Computed values

According to r2SCAN meta-GGA, tetragonal Zr₂Fe₅SnB₂ in P4/mbm, #127 has a bulk modulus of 144 GPa.
At the r2SCAN+rVV10 level, monoclinic Cs₂KUSe₄ in P2/m, #10 shows an electrons per atom (filled shells, Cs 5p) of 6.0, a band centre from the valence band top (filled shells, Cs 5p) of -8.49 eV, an electrons per atom (filled shells, K 3p) of 6.0, a band centre from the valence band top (filled shells, K 3p) of -12.82 eV, an electrons per atom (filled shells, U 6d) of 2.6 and an electrons per atom (filled shells, U 5f) of 2.8.
According to r2SCAN meta-GGA, La3Pt2Cu2Si4 in Immm has a states at the Fermi level per eV per atom of its element (La 5d) of 1.04, a states at the Fermi level per eV per atom of its element (La 4f) of 0.076, a states at the Fermi level per eV per atom of its element (Pt 5d) of 0.52, a states at the Fermi level per eV per atom of its element (Cu 3d) of 0.12 and a states at the Fermi level per eV per atom of its element (Si 3p) of 0.39.
According to r2SCAN+rVV10, cubic mercury(II) sulfide (HgS) in I4̄3m, #217 has an energy of formation of -0.05 eV/atom. In the lab, HgS (α (cinnabar), P3121) shows a formation enthalpy of -58.2 kJ/mol (298 K).
According to r2SCAN meta-GGA, orthorhombic KBi(SO₄)Cl₂ in P2₁2₁2₁, #19 has a gap slope with pressure of -82.0 meV/GPa, a theoretical gap slope with log volume of 1.79 eV, a theoretical least direct gap slope with log volume of 1.46 eV and a hydrostatic bulk modulus of 21.8 GPa.
At the r2SCAN+D3(BJ) level, monoclinic BiInSb₂Te₆ in Cm, #8 (remark: without LO-TO splitting) shows a top optical phonon of 168 cm-1.
According to r2SCAN+U, monoclinic Co₈O₂(AsO₆)(AsO₄)₂ in C2/m, #12 has a bulk over shear modulus of 2.31, a longitudinal sound speed of 6.29 km/s, a transverse sound speed of 3.30 km/s, a mean sound speed of 3.69 km/s, a Debye temperature of 496 K and a minimum lattice thermal conductivity of 1.5 W/(m K).
At the r2SCAN+SOC level, rhombohedral Tl₂AgIn₃F₁₂ in R3̄m, #166 shows a valence spin splitting of 0.00 meV, a valence spin splitting coefficient α of 0.00 eV Å, a conduction spin splitting of 0.00 meV and a conduction spin splitting coefficient α of 0.00 eV Å.
At the r2SCAN meta-GGA level, KCuZrS3 in Cmcm (at 300 K) shows a frequency below which heat is carried in 100 nm grains (50%) of 69 cm-1 and a frequency below which heat is carried in 100 nm grains (90%) of 167 cm-1.
At the r2SCAN+U level, monoclinic NaRuMo₂O₈ in C2/m, #12 shows a site moments (Ru) of 0.63 μB.
According to r2SCAN+rVV10 shifted to the HSE06 gap, CsLiSe in P4/nmm has an onset of direct absorption at 1 per μm of 3.31 eV, a theoretical onset above band gap of 0.03 eV, an onset of direct absorption at 10 per μm of 4.25 eV, a direct absorption at 589 nm of 0.00 per μm and an efficiency of an ideal solar cell 0.5 μm thick by direct absorption of 1.8 %.
At the r2SCAN meta-GGA level, the (101̄2) surface of hexagonal molybdenum dinitride (MoN₂) in P6₃/mmc, #194 (outermost layer MoN₂, subsurface MoN₂) shows an outer atoms move out from slab middle (Mo) of -0.15 Å.
According to r2SCAN+U, rhombohedral MgFe₂SnO₆ in R3, #146 (at 600 K) has a lattice thermal conductivity of 4.8 W/(m K), an isotopically pure lattice thermal conductivity of 4.9 W/(m K), a lattice thermal conductivity in 100 nm grains of 3.5 W/(m K), a lattice thermal diffusivity of 1.3 mm²/s, an isochoric heat capacity of 3.58 MJ/(m³ K) and a heat capacity weighted anharmonic linewidth percent of frequency of 3.5.
At the r2SCAN+rVV10 level, R-3m CuRhO2(01-12) on Fd-3m C(111) shows a shortest distance across of 1.42 Å.
At the r2SCAN+SOC level, monoclinic Ni₈Pt₂Sb in C2/m, #12 shows a magnetic anisotropy constant of 4.57 MJ/m³, a magnetic anisotropy energy of 0.48 meV per magnetic atom, a magnetic hardness parameter of 6.17, a bound on the energy product of 30 kJ/m³ and a spin magnetisation of 0.39 T.
According to WC, delafossite LaCuO₂ (+3% uniaxial strain along [11-20], other dimensions held) has a lowest optical phonon at the zone centre (negative if imaginary) of 109.6 cm⁻¹.
At the r2SCAN meta-GGA level, Li3AuGa2 in I41/amd shows a permittivity at 633 nm (ε1) of -11 and a permittivity at 633 nm (ε2) of 7.0.
At the r2SCAN meta-GGA level, orthorhombic CoSbAs in Pmn2₁, #31 shows a mean Bader charge (Co) of -0.01 e, a mean Bader charge (Sb) of 0.24 e and a mean Bader charge (As) of -0.23 e.
At the r2SCAN+rVV10 level, Ba2Au5Bi3 in Ibam shows a theoretical band gap of 0.00 eV.
According to HSE06 hybrid DFT, monoclinic scandium orthotantalate (ScTaO₄) in P2₁/c, #14 has a theoretical least direct gap of 4.21 eV, a theoretical band gap with spin-orbit coupling of 4.20 eV and a theoretical least direct gap with spin-orbit coupling of 4.20 eV.
At the r2SCAN+D3(BJ) level, 1T-SnSe2 in P-3m1 shows a lowest optical phonon at the zone centre (negative if imaginary) of 123.0 cm⁻¹, a mean lattice thermal conductivity at 300 K of 6.843 W/(m K), a lattice thermal conductivity across the c axis at 300 K of 9.483 W/(m K), a lattice thermal conductivity along the c axis at 300 K of 1.563 W/(m K) and a mean lattice thermal conductivity at 300 K with a single isotope of each element of 6.969 W/(m K). As measured, SnSe2 (P-3m1) has a thermal conductivity of 6.9 W/(m K) (single crystal, in the basal plane, 300 K, laser flash) and a thermal conductivity of 0.9 W/(m K) (single crystal, along c, 300 K, laser flash).
According to r2SCAN+U, orthorhombic Mn₂F₅ in Cmmm, #65 has a shear modulus of 27 GPa and a Young's modulus of 74 GPa.
According to r2SCAN+rVV10, a tetragonal AgAlS₂ (110)/tetragonal AgGaS₂ (110) stack, lattice match 3 (remark: this method missed its lab check) has a valence offset (film less substrate) of -0.28 eV and a conduction offset (film less substrate) of 0.67 eV.
According to HSE06 hybrid DFT, monoclinic Pb₂GeSiO₈ in C2/m, #12 (on the lattice of Sn2GeSiO8) (remark: doubtful: a control may not isolate what it is meant to, or may not be quite as described) has a theoretical band gap of 2.29 eV.